DFT results

We ran DFT (r2SCAN) on FeMnMg$_{14}$O$_{16}$ [Pmmm, #47] and found that its antiferromagnetic transition temperature is 143 K, its magnetic transition temperature from mean-field theory (MFT) is 336 K, its Curie–Weiss θ is -327 K, its total magnon bandwidth W$_{mag}$ is 46 meV and its largest spin-wave velocity is 19 km/s.
When Cu$_{2}$La$_{2}$SrO$_{6}$ [I4/mmm, #139] is calculated with DFT (r2SCAN), the antiferromagnetic transition temperature is 273 K, the magnetic transition temperature from mean-field theory (MFT) is 450 K, the Curie–Weiss θ is -282 K, the total magnon bandwidth W$_{mag}$ is 519 meV and the largest spin-wave velocity is 170 km/s.
We ran DFT (r2SCAN) on SnFeV$_{6}$ [Pm-3, #200] (remark: With all its spins parallel, the crystal lies 6.2 meV per spin above this order in r2SCAN, which is far less than in the model. So its spins don't follow the model, and none of these values can be relied on) and found that its antiferromagnetic transition temperature is 191 K, its magnetic transition temperature from mean-field theory (MFT) is 273 K, its Curie–Weiss θ is -253 K, its total magnon bandwidth W$_{mag}$ is 251 meV, its largest spin-wave velocity is 25 km/s and its min. magnon speed is 12 km/s.
We ran r²SCAN+U on CrMgSi$_{2}$O$_{6}$ [C2/c, #15] and found that its antiferromagnetic transition temperature is 4.8 K, its magnetic transition temperature from mean-field theory (MFT) is 7.7 K, its Curie–Weiss θ is -8.4 K, its total magnon bandwidth W$_{mag}$ is 1.2 meV, its largest spin-wave velocity is 0.53 km/s and its min. magnon speed is 0.25 km/s.
When V4C2SbAs [P-6m2] is calculated with DFT (r2SCAN), the antiferromagnetic transition temperature is 166 K, the magnetic transition temperature from mean-field theory (MFT) is 266 K, the Curie–Weiss θ is 264 K and the total magnon bandwidth W$_{mag}$ is 342 meV.
We ran r²SCAN+U on Na2CrCl4 [P21/c] and found that its antiferromagnetic transition temperature is 5.9 K, its magnetic transition temperature from mean-field theory (MFT) is 9.5 K, its Curie–Weiss θ is -4.2 K, its total magnon bandwidth W$_{mag}$ is 1.6 meV, its largest spin-wave velocity is 0.60 km/s and its min. magnon speed is 0.28 km/s. In the lab, Na2CrCl4 (P21/c) shows a Néel temperature of 8.5 K (give or take 0.5, from the heat capacity, on a polycrystal).
We ran DFT (r2SCAN) on FeCuSr$_{2}$O$_{3}$S [P4/nmm, #129] and found that its antiferromagnetic transition temperature is 418 K, its magnetic transition temperature from mean-field theory (MFT) is 994 K, its Curie–Weiss θ is -1060 K, its total magnon bandwidth W$_{mag}$ is 107 meV and its largest spin-wave velocity is 45 km/s.
We ran r²SCAN+rVV10 on C$_{12}$H$_{8}$MnN$_{6}$O$_{5}$ [P-1, #2] and found that its antiferromagnetic transition temperature is 1.4 K, its magnetic transition temperature from mean-field theory (MFT) is 7.5 K, its Curie–Weiss θ is -8.1 K, its total magnon bandwidth W$_{mag}$ is 0.58 meV, its largest spin-wave velocity is 0.38 km/s and its min. magnon speed is 0.09 km/s.
When Ga$_{2}$MnBr$_{6}$Cl$_{2}$ [C2/m, #12] is calculated with r²SCAN+U+rVV10, the antiferromagnetic transition temperature is 1.7 K, the magnetic transition temperature from mean-field theory (MFT) is 2.4 K, the Curie–Weiss θ is -2.4 K, the total magnon bandwidth W$_{mag}$ is 0.25 meV, the largest spin-wave velocity is 0.17 km/s and the min. magnon speed is 0.11 km/s.
We ran r²SCAN+U on Co$_{2}$P$_{3}$O$_{10}$ [P-1, #2] and found that its antiferromagnetic transition temperature is 30 K, its magnetic transition temperature from mean-field theory (MFT) is 69 K and its Curie–Weiss θ is -49 K.
We ran r²SCAN+U on olivine manganese(III) phosphate and found that its antiferromagnetic transition temperature is 28 K, its magnetic transition temperature from mean-field theory (MFT) is 43 K, its Curie–Weiss θ is -36 K, its total magnon bandwidth W$_{mag}$ is 7.6 meV, its largest spin-wave velocity is 3.0 km/s and its min. magnon speed is 0.60 km/s. In experiments on MnPO4 (phase not stated), the Curie-Weiss temperature is -53 K.
When V$_{2}$FeO$_{6}$ [C2/c, #15] is calculated with r²SCAN+U, the antiferromagnetic transition temperature is 10 K, the magnetic transition temperature from mean-field theory (MFT) is 19 K, the Curie–Weiss θ is 9.6 K, the total magnon bandwidth W$_{mag}$ is 4.5 meV and the largest spin-wave velocity is 0.44 km/s.
When AlMnNaF$_{6}$ [P-31c, #163] is calculated with r²SCAN+U, the antiferromagnetic transition temperature is 1.7 K, the magnetic transition temperature from mean-field theory (MFT) is 2.1 K, the Curie–Weiss θ is -1.0 K, the total magnon bandwidth W$_{mag}$ is 0.24 meV, the largest spin-wave velocity is 0.11 km/s and the min. magnon speed is 0.09 km/s.
When MnMg$_{3}$Se$_{4}$ [P-43m, #215] is calculated with r²SCAN+rVV10, the antiferromagnetic transition temperature is 4.6 K, the magnetic transition temperature from mean-field theory (MFT) is 8.9 K, the Curie–Weiss θ is -27 K and the total magnon bandwidth W$_{mag}$ is 1.7 meV.
We ran r²SCAN+U on Ca2NiWO6 [C2/m] and found that its antiferromagnetic transition temperature is 32 K, its magnetic transition temperature from mean-field theory (MFT) is 41 K, its Curie–Weiss θ is -47 K, its total magnon bandwidth W$_{mag}$ is 11 meV and its largest spin-wave velocity is 7.7 km/s. Experiment gives Ca2NiWO6 (P21/c) a Néel temperature of 52.5 K (by magnetic susceptibility, on a polycrystal).
When MoVCrO$_{7}$ [P-1, #2] is calculated with r²SCAN+U, the antiferromagnetic transition temperature is 19 K, the magnetic transition temperature from mean-field theory (MFT) is 39 K, the Curie–Weiss θ is 0.93 K, the total magnon bandwidth W$_{mag}$ is 8.5 meV and the largest spin-wave velocity is 2.9 km/s. When it is measured, the Néel temperature is 26.5 K (for Cr, of the Cr moments, from the heat capacity, on a pressed pellet).
When BiAg$_{3}$Cl$_{7}$ [Cm, #8] is calculated with r²SCAN+rVV10, the antiferromagnetic transition temperature is 11 K, the magnetic transition temperature from mean-field theory (MFT) is 16 K, the Curie–Weiss θ is 5.8 K, the total magnon bandwidth W$_{mag}$ is 13 meV, the largest spin-wave velocity is 4.7 km/s and the min. magnon speed is 1.4 km/s.
When NiMgF$_{5}$ [C2/c, #15] is calculated with r²SCAN+U, the antiferromagnetic transition temperature is 15 K, the magnetic transition temperature from mean-field theory (MFT) is 101 K and the Curie–Weiss θ is -97 K.
When GaCrMo$_{2}$ [Ama2, #40] is calculated with DFT (r2SCAN), the antiferromagnetic transition temperature is 428 K and the magnetic transition temperature from mean-field theory (MFT) is 570 K.